First-principles data

HSE06 run on Fr2MnPo2 in Ibam, #72 finished: calculated band gap = 1.99 eV
GW (G0W0 from HSE06) run on ordered Ga0.75Al0.25N in Pm, #6 finished: calculated band gap = 4.43 eV; vs experimental value: Ga0.75Al0.25N (alloy, P63mc): band gap 3.95 eV (film, 106 nm, 300 K, spectroscopic ellipsometry)
r²SCAN run on CaTa2O4 in Pbcm, #57, temperature: 300 finished: r2SCAN Boltzmann-transport lattice thermal conductivity κl along the best-conducting direction at 300 K = 47.07 W m-1 K-1, direction-averaged phonon thermal conductivity of the isotopically pure crystal at 300 K from the Boltzmann transport equation with r2SCAN = 35.43 W m-1 K-1, four-phonon (4ph) share of scattering among the phonons responsible for heat transport at 300 K from the Peierls–Boltzmann equation in r2SCAN = 3.0 %, phonon mean free path at which the normalized cumulative κL reaches 0.5 (BTE with r2SCAN, T = 300 K) = 96.6 nm, lattice contribution to the thermal conductivity along a at 300 K (Boltzmann transport, r2SCAN functional) = 46.33 W m-1 K-1, κph(300 K) parallel to b from the Peierls–Boltzmann equation at the r²SCAN level = 11.03 W m-1 K-1
PBEsol run on ordered PtPdNiAl0.5Ga0.5 in Pmmm, #47, (1+1) SL finished: average distance from Al to its 12 nearest neighbors = 2.657 Å
r2SCAN+rVV10 with HSE06 band edges run on Pnma Co2Si(001) on Fm-3m BaO(100) (remark: this method failed a lab check: a barrier's change between two metals on one substrate) finished: Schottky barrier Φn = 1.65 eV, Schottky barrier Φp = 1.58 eV
r²SCAN run on SrGa2S4 in Fddd, #70 finished: max. polar LO freq. = 407 cm^-1
r²SCAN run on V5WRu6 in P2/m, #10 finished: density of states at the Fermi level with spin-orbit coupling = 0.72 per eV per atom, cohesive energy including spin-orbit coupling = 5.82 eV atom⁻¹
the study of a defect (r2SCAN+rVV10, against HSE06's band edges, with one trapped carrier's self-interaction removed) run on CuInAsO3I in P-1, #2, nitrogen on the oxygen site finished: formation energy of the defect with the Fermi level at mid-gap, under growth conditions that favour it = 2.50 eV